Simulation summary

When Sn (Fd-3m) at ambient pressure is measured, the volume is 34.19 Å³/atom (diffraction). PET-OMAD-S (machine-learned potential) gives alpha-Sn (Fd-3m) (at 6 GPa) a mean atomic volume of 31.1 Å^3/atom.
r²SCAN gives LaMg2Ga2 (I4/mmm) a mean atomic volume of 22.9 Å^3/atom.